First-principles data

1. Pt-Al compound Pt7Al3 (C2/m, #12): r2SCAN ⟨q_Bader⟩(Pt) -0.95 e, ⟨q_Bader⟩(Al) 2.22 e
2. cesium copper manganese bromide (Cs2CuMnBr6) (P4/nmm, #129): r2SCAN+U+rVV10 magnetization M 0.40 μB/atom
3. Sc-In-Sn compound Sc12In3Sn (P4/mmm, #123): r2SCAN density of states at the Fermi level 0.69 per eV per atom
4. Sr5Si2N6 (C2/c): r2SCAN E_hull 0.0 meV/atom, cohesive energy of the solid 4.82 eV per atom, mass density 4.45 g/cc
5. magnesium manganese selenide (MgMn3Se4) (Pmn21, #31): r2SCAN+rVV10 vib. free energy (50 K) 29 meV/atom, vib. free energy (100 K) 24 meV/atom, vib. free energy (200 K) 2 meV/atom, vib. free energy (298 K) -31 meV/atom, vib. free energy (600 K) -174 meV/atom, vib. free energy (1000 K) -423 meV/atom
6. Ca-Ga compound Ca5Ga3 (I4/mcm, #140), (001) surface plane, terminated by 2 Ca over CaGa2: r2SCAN work function 2.76 eV
7. Fe9(PO4)8 (P-1, #2): r2SCAN+U spin splitting between the valence band edges 0.40 eV, spin splitting between the conduction band edges 0.06 eV
8. bilayer with PtS2 on top of HfS2: r2SCAN+rVV10 Eb 14.45 meV Å⁻², d_interlayer 3.299 Å, interface dipole potential step -0.014 eV
9. Rb2NpO4 (I4/mmm): r2SCAN+U E_hull 0.0 meV/atom, mass density 6.01 g/cc
10. BeGaAlGeN4 (I-4): r2SCAN volume 10.0 Å³/atom
11. zirconium carbide (Zr3C2) (R-3m, #166), (0001) surface plane: r2SCAN work function 3.58 eV
12. YbMnSb2 (P4/nmm), spins up-up-down-down: r2SCAN (remark: doubtful) energy difference ΔE with respect to the FM-initialised solution 46.92 meV per Mn atom
13. Ba4As2S (I-42d, #122), free holes: HSE06+SOC thermopower at 600 K for a doping level of 1e+18 cm⁻³ 651 μV/K, thermopower at 600 K for a doping level of 1e+19 cm⁻³ 453 μV/K, thermopower at 600 K for a doping level of 1e+20 cm⁻³ 260 μV/K, thermopower at 600 K for a doping level of 1e+21 cm⁻³ 79 μV/K
14. lanthanum nickel silicide (LaNiSi2) (Cmcm, #63), (101) surface plane, NM calculation: r2SCAN work function 3.84 eV
15. Ta-Mo-Be compound Ta2MoBe2 (P4/mbm, #127): r2SCAN formation energy from the elements -0.27 eV per atom
16. molybdenum nitride (MoN) (P63/mmc, #194): r2SCAN shear elastic modulus 227 GPa, tensile modulus 567 GPa [experiment: MoN (P63mc): shear modulus = 190 GPa (ultrasonic sound velocities)]
17. Ba-Sr-Bi compound Ba2SrBi2 (Cmc21, #36): HSE06+SOC S_undoped(600 K) -340 μV/K, S_undoped(900 K) -315 μV/K
18. Ba-Sr-Au compound BaSr3Au3 (Cmcm, #63): r2SCAN nearest-neighbour bond length d(Sr–Au) 3.10 Å, nearest-neighbour bond length d(Ba–Au) 3.16 Å
19. HgZnSe2 (Pmn21), holes: r2SCAN+SOC (remark: The undoped crystal's own electrons and holes change the coefficient by 10 μV/K or more up to 10¹⁸ per cm³ at 600 K and up to 10¹⁹ at 900 K, and the second set's often at heavier doping and lower temperature too. Those values, of which some even have their sign reversed, hang on the gap, and on giving electrons and holes the same relaxation time. r2SCAN usually makes a gap too narrow. HSE06 gives these bands a gap of 0.81 eV) maximum S²σ/τ at 600 K for abs(S) ≥ 100 μV/K 11 ×10¹⁰ W/(m K² s), maximum S²σ/τ at 900 K for abs(S) ≥ 100 μV/K 22 ×10¹⁰ W/(m K² s)
20. spinel CdCr2Se4: r2SCANh orientation-averaged shear modulus G 29.4 GPa, E_iso 78.1 GPa, Poisson's ratio (polycrystalline average) 0.326, C11 100 GPa, C12 62.2 GPa, C13 62.2 GPa
21. Nb8TeS3 (I4mm, #107): HSE12s mean density of states in a window of roughly ±0.4 eV centred on EF 0.489 states/eV per atom
22. Sc3MnAl3Si2 (P31m), Sb substituting for Si, 1 in 6: PBEsol+DMFT (remark: not the ground state) largest paramagnetic-state d-shell local moment at long times 1.837 μB, largest unscreened (instantaneous) d-shell local moment 2.528 μB
23. titanium telluride (Ti5Te8) (C2/m, #12), double counting: fixed, kelvin: 600: r2SCAN+DMFT at 600 K with a fixed double counting, paramagnetic paramagnetic DMFT band gap 0.0 eV, DMFT mass renormalization 1.43, DMFT-calculated electronic heat capacity coefficient per f.u. 39.2 mJ/(mol K²), largest long-lived local moment of the paramagnet along a single axis from dynamical mean-field theory 0.42 μB, largest instantaneous local magnetic moment along one axis from DMFT 1.58 μB
24. Ac-Ni-Sn compound AcNiSn2 (Cmcm, #63): r2SCAN reflectivity for light of wavelength 450 nm 46 %, reflectivity for light of wavelength 550 nm 46 %, reflectivity for light of wavelength 633 nm 49 %, reflectivity for light of wavelength 650 nm 48 %